CuRuO(AsO4) (P-1)
functional: DFT (r2SCAN)
stiffness coefficient c24: 17.4 GPa
stiffness coefficient c25: 2.2 GPa
stiffness coefficient c26: -32.6 GPa
stiffness coefficient c34: -14.5 GPa
stiffness coefficient c35: -3.0 GPa
stiffness coefficient c36: -17.9 GPa

CaY2Mg3 (P4/mmm)
functional: DFT (r2SCAN)
reflectance (λ = 450 nm): 54 %
reflectance (λ = 550 nm): 53 %
reflectance (λ = 633 nm): 54 %
reflectance (λ = 650 nm): 54 %

SrAgCrSe3 (P21/m)
functional: DFT (r2SCAN)
stiffness coefficient c11: 69.0 GPa
stiffness coefficient c12: 30.7 GPa
stiffness coefficient c13: 45.1 GPa
stiffness coefficient c22: 110 GPa
stiffness coefficient c23: 40.0 GPa
stiffness coefficient c33: 81.1 GPa

Rh2In3 (P-3m1)
functional: PBEsol+DMFT
largest long-lived d-shell local moment in the paramagnetic state: 0.046 Bohr magnetons
maximum instantaneous local moment of a d shell: 1.133 Bohr magnetons
QP mass enhancement: 1.084

In0.9375Al0.0625As/CdSe on GaSb(110)
functional: HSE06 + SOC
remark: this method failed a lab check: barrier for electrons
conduction band offset Ec(second layer) − Ec(first layer): 0.226 eV

ZrFe2BC (Cmcm)
functional: DFT (r2SCAN)
Vzz at the Zr nucleus: 7.02 ×10²¹ V/m²
EFG asymmetry parameter η at the Zr site: 0.17
size of the Zr NMR quadrupolar coupling CQ: 29.9 MHz
position of the highest-frequency peak in the zirconium NQR spectrum: 8.91 MHz
Vzz at the Fe nucleus: 2.92 ×10²¹ V/m²
EFG asymmetry parameter η at the Fe site: 0.45

In2SnSe5 (P1)
functional: r2SCAN+rVV10
stiffness coefficient c45: 0.2 GPa
stiffness coefficient c46: 0.3 GPa
stiffness coefficient c56: -6.6 GPa

BaC4O4 (barium squarate) (I4/mcm)
functional: hybrid DFT (HSE06)
computed band gap: 4.14 eV

orthorhombic chromium monoboride, [001]–[010] shear strain: +0.75%
functional: hybrid DFT (HSE06)
lowest Γ-point phonon frequency excluding acoustic modes (imaginary reported as negative): 279.9 cm⁻¹

ordered Cd0.2Zn0.8Se (I-4m2)
functional: hybrid DFT (HSE06)
computed minimum direct band gap: 2.16 eV
measured: Cd0.2Zn0.8Se (alloy, zincblende, F-43m): band gap = 2.37 eV (film, 300 K, spectroscopic ellipsometry)

Ca2BN (C2/m)
functional: r2SCAN+rVV10
Vzz at the B nucleus: -2.48 ×10²¹ V/m²
EFG asymmetry parameter η at the B site: 0.16
size of the B NMR quadrupolar coupling CQ: 2.43 MHz
position of the highest-frequency peak in the boron NQR spectrum: 1.22 MHz
Vzz at the N nucleus: -1.95 ×10²¹ V/m²
EFG asymmetry parameter η at the N site: 0.36

BaPd3Ge (Imma)
functional: DFT (r2SCAN)
reflectance (λ = 450 nm): 53 %
reflectance (λ = 550 nm): 50 %
reflectance (λ = 633 nm): 49 %
reflectance (λ = 650 nm): 50 %

Ba2TbNbO6 (I4/m)
functional: DFT (r2SCAN)
conduction-band Fröhlich electron–phonon coupling constant: 2.98
polaronic binding energy of a conduction electron: 205 meV
effective LO phonon energy ħω_LO: 66 meV

Li3TaSe2Te2 (Cmm2), +1.5% uniaxial deformation along [010]
functional: DD-r2SCANH
computed band gap: 3.79 eV

InF2 (C2/c), conduction-band electrons
functional: HSE06 + SOC
maximum S²σ/τ at 300 K: 3.0 ×10¹⁰ W/(m K² s)
maximum S²σ/τ at 600 K: 8.4 ×10¹⁰ W/(m K² s)
maximum S²σ/τ at 900 K: 15 ×10¹⁰ W/(m K² s)

C-type yttrium oxide, Mg atom occupying an Y lattice site (Mg_Y), Wyckoff 24d, x = 0.28, y = 0, z = 0.25, optimal growth conditions for forming this defect
functional: r2SCAN with HSE06 band edges
remark: further charges may be stable
defect formation energy of the +1 charge state for EF at the valence band edge: 1.52 eV
defect formation energy of the 0 charge state for EF at the valence band edge: 2.34 eV
defect formation energy of the -1 charge state for EF at the valence band edge: 3.68 eV